First-principles data

* monoclinic BiSb3SeTe5 in Pm: r2SCAN+D4+SOC E_f -0.16 eV per atom
* orthorhombic TiCuB in Cmcm: PET-OMat-S (machine-learned potential) E_f -0.60 eV per atom
* monoclinic BaSrZrO4 in C2/m: DFT (r2SCAN) E_f -3.37 eV per atom
* RhZn5 in Immm: DFT (r2SCAN) E_f -0.26 eV per atom
* L12 Mn3Ir in Pm-3m: r2SCAN+rVV10, corrected for spin-orbit coupling E_f -0.36 eV per atom
* NiPd4Al5 in P4/mmm: PET-OMat-S (machine-learned potential) E_f -0.82 eV per atom
* monoclinic LiV3OF11 in P21: r2SCAN+U+rVV10 E_f -2.97 eV per atom
* monoclinic ErTmW2N6 in C2/c: DFT (r2SCAN) E_f -1.24 eV per atom
* TiSi2C3 in P3m1: vdW-DF3-opt1 (remark: doubtful: it includes the strain energy of another functional's geometry) E_f -0.18 eV per atom
* monoclinic GeS2 in P21/c: vdW-DF-cx (remark: doubtful: it includes the strain energy of another functional's geometry) E_f -0.38 eV per atom [measured: GeS2 (phase not stated): formation enthalpy = -125.4 kJ/mol (298 K)]
* orthorhombic Sr2Hg in Pnma: DFT (r2SCAN) E_f -0.40 eV per atom
* CaCoN3 in Pmma: DFT (r2SCAN) E_f -0.38 eV per atom
* hexagonal SrCuP in P-6m2: RPA@r2SCAN E_f -0.91 eV per atom
* BaPt2GeBi in P21/m: PET-OMAD-S (machine-learned potential) E_f -0.68 eV per atom
* FeRh3 in P63/mmc: DFT (r2SCAN) E_f -0.10 eV per atom
* SrBeI4 in I41/amd: r2SCAN+rVV10 E_f -1.24 eV per atom
* orthorhombic HfTi5Ga6 in Immm: DFT (r2SCAN) E_f -0.50 eV per atom
* Ni8AuCoSn2 in P3m1: DFT-LDA (remark: doubtful: it includes the strain energy of another functional's geometry) E_f -0.04 eV per atom
* NiCu in Pnma: DFT (r2SCAN) E_f 0.05 eV per atom
* monoclinic Y3Co2Sn4 in C2/m: DFT (r2SCAN) E_f -0.56 eV per atom
* orthorhombic Mn5Ni in Pmmm: DFT (PBEsol) E_f 0.05 eV per atom
* tetragonal RbCdSb in P4/nmm: r2SCAN+rVV10 E_f -0.51 eV per atom
* monoclinic MgZn2TeO6 in C2/c: DFT (r2SCAN) E_f -1.77 eV per atom
* triclinic PtH14C10O4 in P-1: r2SCAN+rVV10 E_f -0.32 eV per atom [measured: formation enthalpy = -686.9 kJ/mol (298.15 K, solution reaction calorimetry)]
* tetragonal Nb4ZnSi in P4/mcc: DFT (r2SCAN) E_f -0.34 eV per atom
* ScAlTe3 in Pnma, no spin: r2SCAN+rVV10 E_f -1.00 eV per atom
* orthorhombic Sr3Zn2Sn2 in Immm: OFR2 (remark: doubtful: it includes the strain energy of another functional's geometry) E_f -0.57 eV per atom
* tetragonal MgCu8 in I4/mmm: DFT (r2SCAN) E_f -0.01 eV per atom
* orthorhombic RhPtCu2Al2 in Fmm2: BLYP (remark: doubtful: it includes the strain energy of another functional's geometry) E_f -0.26 eV per atom
* hexagonal K4Pt3Bi2 in P-62m: DFT (r2SCAN) E_f -0.25 eV per atom
* Ce2CoCuGe4 in Amm2: r2SCAN+rVV10 E_f -0.64 eV per atom
* orthorhombic KTlHgSnTe4 in I222: r2SCAN+rVV10 E_f -0.50 eV per atom